First-principles data

Ga<sub>8</sub>TeSe<sub>3</sub>S<sub>4</sub>, two-dimensional crystal
functional: WC
energy of formation: -0.58 eV/atom

Sc2Zr7In in P21/m
functional: r²SCAN
largest atomic moment: 0.38 μB
magnetisation: 0.06 T
size of the spin polarisation at Fermi level: 6 %
lead of parallel spins over the best other order: 2 meV per magnetic atom

cubic intermetallic Hg<sub>3</sub>Tl in Pm-3m
functional: PBEsol
mean linear thermal expansion at 300 K in the full quasi-harmonic approximation by PBEsol: 86.9 10⁻⁶/K
share of the other modes' expansion at 300 K that stiffening modes cancel, by PBEsol: 0.0 %
adiabatic warming under pressure at 300 K by PBEsol: 22.6 K/GPa

rhombohedral (H<sub>3</sub>O)NO<sub>3</sub> in R3
functional: r2SCAN+D4
volume: 9.1 Å³/atom
observed: (H3O)NO3 (Pna21): volume 9.20 Å³/atom (diffraction)